According to SevenNet-l3i5 (machine-learned potential), ordered TiIn0.8Al0.2 (space group P4/mmm) has a shear modulus (Hill average) of 31.87 GPa, a Young's modulus (Hill average) of 86.80 GPa, an elastic constant C11 of 139.9 GPa, an elastic constant C12 of 73.31 GPa, an elastic constant C13 of 91.01 GPa and an elastic constant C33 of 161.8 GPa. At the HSE06 level, Cu4 Ge1 S8 Ti1 Zn2 (space group Pm) shows a calculated band gap of 2.02 eV. According to LDA, Ge4 Pb1 S2 Se3 (space group R3m) has a calculated band gap of 0.29 eV. According to GGA-PBEsol, Pd6Cu2AuZn3 (space group Cmmm) (remark: doubtful) has an energy of mixing from Pd2AuZn and Pd2CuZn in the P4/mmm structure of 18.61 meV/atom. At the strained cells' stresses (r2SCAN+rVV10) level, Po1 Se2 (space group P-3m1) (temperature: 300, bands: hse06, carriers: electrons, doping: 19) shows a longitudinal modulus, as AMSET was given it of 53 GPa. At the HISS+SOC level, the (010) surface of CaLaAgTe3 (space group P21/m) (10.8 Å film) (remark: doubtful: it includes the strain energy of another functional's geometry) shows a surface energy of 0.67 J/m2. According to r²SCAN, Rh2 Te2 Y7 (space group Imm2) has an interband ε2 (0.5 eV) of 50, an interband ε2 (0.75 eV) of 36, an interband ε2 (1 eV) of 32, an interband ε2 (1.25 eV) of 25, an interband ε2 (1.5 eV) of 17 and an interband ε2 (2 eV) of 11. At the BEEF-vdW level, NiBiF5 (space group C2/c) (spins parallel) shows a magnetic moment of 0.29 μB/atom. At the r2SCAN+rVV10 shifted to the HSE06 gap level, Fe3 Se1 Te2 (space group Cmm2) shows a refractive index at 589 nm (along a) of 5.82, a refractive index at 589 nm (along b) of 4.34 and a refractive index at 589 nm (along c) of 3.38. At the r2SCAN + spin-orbit coupling level, Al1 Rh1 Ru1 V1 (space group F-43m) shows an orbital moments (spins along a, Ru) of 0.015 μB and an orbital moments (spins along a, Rh) of -0.012 μB. At the r²SCAN level, Ir3 Nb1 (space group Pm-3m) shows a volume of 14.9 Å³/atom. In the lab, it shows a volume of 14.75 Å³/atom (diffraction). According to Boltzmann equation in r2SCAN+rVV10, K1 Rb1 Te1 (space group P4/nmm) has a share of the lattice thermal conductivity that is tunnelling between modes at 300 K by the Boltzmann equation in r2SCAN of 8.00 %, a ratio of the best direction's lattice thermal conductivity to the worst's at 300 K by the Boltzmann equation in r2SCAN of 1.26, a lattice thermal conductivity in its worst direction at 300 K by the Boltzmann equation in r2SCAN of 0.73 W/(m K), a mean width of the phonons, as a share of their frequency, at 300 K by the Boltzmann equation in r2SCAN of 4.40 % and a mean lattice thermal conductivity at 300 K by the Boltzmann equation in r2SCAN of 0.86 W/(m K). According to r²SCAN, Fe1 Pd6 Te1 (space group P4/mmm) has a resistivity times mean free path along worst axis of 17.6 ×10⁻¹⁶ Ω m² and a spin polarisation of current of 19 %. According to r2SCAN+rVV10, BiInSe3 (space group Cmc21) has an electron effective mass of 0.32 m_e. At the r2SCAN + spin-orbit coupling level, conduction-band electrons in rock-salt tin selenide (space group Fm-3m) (remark: The undoped crystal's own electrons and holes change the coefficient by 10 μV/K or more up to 10¹⁸ per cm³ at 300 K, up to 10¹⁹ at 600 K and up to 10²⁰ at 900 K, and the second set's often at heavier doping and lower temperature too. Those values hang on the gap, and on giving electrons and holes the same relaxation time. r2SCAN usually makes a gap too narrow. HSE06 gives these bands a gap of 0.20 eV) shows a Seebeck coefficient at 300 K (doping 1e+18 per cm³) of -266 μV/K, a Seebeck coefficient at 300 K (doping 1e+19 per cm³) of -278 μV/K, a Seebeck coefficient at 300 K (doping 1e+20 per cm³) of -102 μV/K and a Seebeck coefficient at 300 K (doping 1e+21 per cm³) of -27 μV/K. According to r²SCAN, Al3 Fe1 Pd12 (space group P4/mmm) has a field gradient Vzz (Fe) of 0.02 ×10²¹ V/m². According to r²SCAN, Al5 Ca2 Pt3 (space group Cmc2_1) has a formation energy of -0.93 eV/atom. According to optB86b-vdW, TlAsS2 (space group P21/c) has a calculated least direct gap of 1.56 eV. Experimentally, it has a band gap of 2.25 eV (lorandite, single crystal, polarized optical spectroscopy). At the r²SCAN level, Au1 Ga1 Hf1 (space group P-6m2) shows an elastic constant (C11) of 258 GPa, an elastic constant (C12) of 136 GPa, an elastic constant (C13) of 87.8 GPa, an elastic constant (C33) of 197 GPa and an elastic constant (C44) of 81.4 GPa. At the r2SCAN+rVV10 level, Al1 Au1 Te2 (space group Pccm) shows an exfoliation energy of 15.6 meV/Å², an exfoliation energy of 92 meV/atom, an exfoliation energy from a better stacking of 19.4 meV/Å² and a layer ionisation energy of 5.26 eV. According to HSE06 with r2SCAN's spin-orbit shift, MgAl2S4 on MgAl2Se4 has a calculated lower sheet's gap of 2.10 eV and a calculated upper sheet's gap of 3.02 eV. According to r²SCAN, Ga2 La1 Ni4 Sr2 (space group C2/m) has a permittivity at 633 nm (ε1) of -2.9 and a permittivity at 633 nm (ε2) of 14. At the r²SCAN level, Au3 Cu1 (space group Pm-3m) shows a volume of 16.1 Å³/atom. In the lab, it shows a volume of 17.07 Å³/atom (diffraction). At the r²SCAN level, LiPN2 (space group I-42d) shows a refractive indices for light polarised (across c) of 1.982 and a refractive indices for light polarised (along c) of 2.028.